Computed values

orthorhombic Sr4N2S [Cmcm] was studied in r2SCAN, where its average self-force constant of Sr equals 96 N/m, its average self-force constant of N equals 80 N/m and its average self-force constant of S equals 74 N/m. Within r2SCAN shifted to the HSE06 gap, monoclinic calcium tungstate [P2/c] is found to have a n∞ of 2.04, an optical permittivity ε_opt of 4.15, a n at 589 nm of 2.08, a Δn(λ → ∞) of 0.105, a birefringence Δn at 589 nm of 0.114 and an Abbe number of 32. As measured, CaWO4 (I41/a) has an electronic permittivity of 3.4 (in the basal plane). As measured, CaWO4 (scheelite, I41/a) has a refractive index of 1.918 (at 589 nm) and a size of the birefringence of 0.017 (single crystal, natural gem mineral). Cr3Si-type Mo3Os was studied in first-order quasi-harmonic phonons in HSE06 (with r2SCAN's k-mesh correction), where its vibrationally corrected HSE06 volume V at T = 300 K equals 15.20 A^3/atom and its HSE06 share of the thermal expansion from γ > 0 modes offset by γ < 0 modes at 300 K equals 0.00 %. In experiments on it, the volume is 15.33 Å³/atom (diffraction). rhombohedral Ca3MnBr8 [R-3m] was studied in r2SCAN+U+rVV10, where its largest local spin moment inside an integration sphere equals 4.59 μB. The 189Os Mössbauer spectrum of Sr2OsO5 [Pnma] was studied in r2SCAN, where its Os isomer shift relative to a ¹⁸⁹Ir source equals -1.07 mm/s. Within PBE0, the Al–Si complex (AlZn–SiGa) in monoclinic IGZO [P2/m] (compositionally ordered alloy) is found to have an association energy for Al_Zn^• + Si_Ga^• -> (Al_Zn-Si_Ga)^•• (energy cost of separating the pair) of -0.25 eV. Within r2SCAN, tetragonal Ni7InGe2 [I4/mmm] is found to have a spectral width of the hyperbolic regime of 0.00 eV and a mean imaginary dielectric constant ε₂ due to interband transitions at wavelengths of 800 to 2500 nm of 48. ScMg2Pt [Cmcm] was studied in r2SCAN, where its Re(ε) at 633 nm equals -7.6 and its imaginary part of the dielectric constant at a wavelength of 633 nm equals 16. Within r2SCAN, hexagonal Zr5Pb3Sn [P6_3/mcm] (remark: metallic, and in good metals electrons carry most of the heat) is found to have an electronic heat conductivity λe at 300 K by the Wiedemann–Franz–Lorenz law of 15 W m⁻¹ K⁻¹, a B/G of 1.66, a longitudinal speed of sound of 4.43 km/s, a speed of sound (transverse waves) of 2.56 km/s, a mean acoustic wave velocity of 2.84 km/s, a characteristic Debye temperature Θ of 297 K and a minimal lattice thermal conductivity (k_min) of 0.66 W m⁻¹ K⁻¹. A substitutional Nb impurity at the W site (NbW) (next to 6 Te) in trigonal ordered WS0.5Te1.5 [P-3m1] (8.33% Nb doping) was studied in PBEsol+DMFT, where its maximum dynamically screened moment of a d shell in the paramagnetic state equals 0.116 μB and its largest instantaneous d-shell moment m_inst equals 1.736 μB. tetragonal YNi2Sn2 [I4/mmm] was studied in r2SCAN, where its wavelength of the reflectance dip equals 650 nm and its reflectivity at the dip wavelength equals 35 %. Pb3Sn2Se5 [I4/mmm] (-0.5% biaxial strain in the (001) plane) was studied in r2SCAN, where its strain energy per atom equals 0.683 meV/atom and its direction-averaged in-plane stress σip (positive for tension) equals -0.702 GPa. La2SeS2 [P-3m1] was studied in r2SCAN+rVV10, where its me* (∥ ab) equals 0.72 m0 and its electron effective mass me* along the c direction equals 0.96 m0. tetragonal Cs3BeF5 [I4/mcm] was studied in r2SCAN, where its hull distance equals 0.0 meV/atom, its E_coh equals 4.35 eV/atom and its density equals 4.53 g/cm^3. Within r2SCAN+rVV10, NiO(OH) [Cm] is found to have a ΔEf of -1.1 eV/atom. Measurements on NiO(OH) (phase not stated) find a formation enthalpy of -391.2 kJ/mol (298 K). Within r2SCAN with HSE06 band edges, interstitial F (F_i) in tetragonal Sr6Al7O16F [I-42d] (remark: further charges may be stable) is found to have an emission bandwidth at 300 K for electron capture by a center of charge 0 of 0.91 eV. Within r2SCAN, monoclinic TlPaVO5 [C2/c] is found to have a Curie temperature (Tc) of 18 K, a molecular-field ordering temperature of 23 K, a Curie–Weiss θ of 23 K, a bandwidth of the spin-wave dispersion of 19 meV, a spin stiffness D of 66 meV Å² and an exchange stiffness of 0.19 pJ/m. Ta3Ru [Cmcm] was studied in r2SCAN, where its mean Bader basin volume V_Bader of Ta equals 15.8 Å^3 and its mean Bader basin volume V_Bader of Ru equals 19.5 Å^3. orthorhombic iridium diselenide [Pnma] (using the r²SCAN-relaxed structure) was studied in DD-RSH-CAM, where its calculated min. direct gap equals 0.84 eV. δ-tungsten carbide (+3% isotropic strain within the (11-20) plane) was studied in PET-MAD-S 1.6 (machine-learned potential), where its strain energy per atom equals 42.88 meV/atom and its direction-averaged in-plane stress σip (positive for tension) equals 21.42 GPa. beta-GaO(OH) [Pmn21] was studied in r2SCAN, where its C44 equals 130 GPa, its C55 equals 88.5 GPa and its C66 equals 83.0 GPa. Within PBEsol, hexagonal CsPbCO3F [P-6m2] (+1% isotropic strain within the (0001) plane) is found to have a strain energy per atom of 0.766 meV/atom and a direction-averaged in-plane stress σip (positive for tension) of 0.937 GPa. AgCuCdSiTe4 [I-4] was studied in r2SCAN and r2SCAN+rVV10, where its frequency of the highest polar LO mode equals 357 cm^-1. Within r2SCAN, Ca2PtAlO6 [P21/c] (at 600 K) is found to have a median MFP of heat-carrying phonons of 22 nm, a median velocity of the phonons responsible for heat conduction of 3.6 km/s and a τ_median of heat-conducting phonons of 5.4 ps. orthorhombic LaPtGe [Imm2] was studied in r2SCAN, where its mean imaginary dielectric constant ε₂ due to interband transitions at wavelengths of 800 to 2500 nm equals 24. Within MACE-MPA-0 (machine-learned potential), hexagonal Ta2VRu3 [P6_3/mmc] is found to have a min. optical phonon freq. at Γ (imag. as negative) of -58.99 cm^-1. rhombohedral Hf2AlC [R3m] was studied in PET-OMAD-S (machine-learned potential), where its incompressibility equals 125 GPa. Within r2SCAN+rVV10 with HSE06 band edges, the tetragonal TlAlF4(001)/rhombohedral B6As(10-11) interface is found to have a barrier height for holes going from the film to the substrate of -0.75 eV and a barrier height for electrons going from the substrate to the film of 1.13 eV. LaS2 [Pnma] was studied in r2SCAN, where its frequency of the highest polar LO mode equals 447 cm^-1. Within r2SCAN+rVV10, monoclinic Cu2SeBr3 [C2/m] is found to have a cell volume per atom of 26 A^3/atom. Within HSE06+BSE, SiC2N4 [Pn-3m] (+3% biaxial strain in the (001) plane) is found to have a binding energy of the lowest zero-momentum exciton of 1.988 eV, an energy of the first bright exciton of 4.294 eV and an index of refraction n at a wavelength of 589 nm accounting for electron-hole attraction of 1.731. Within r2SCAN+rVV10, monoclinic silver chromium thiophosphate [P2/c] is found to have a silver phonon band centre of 54 cm^-1, a chromium phonon band centre of 228 cm^-1, a phosphorus phonon band centre of 408 cm^-1 and a sulfur phonon band centre of 256 cm^-1.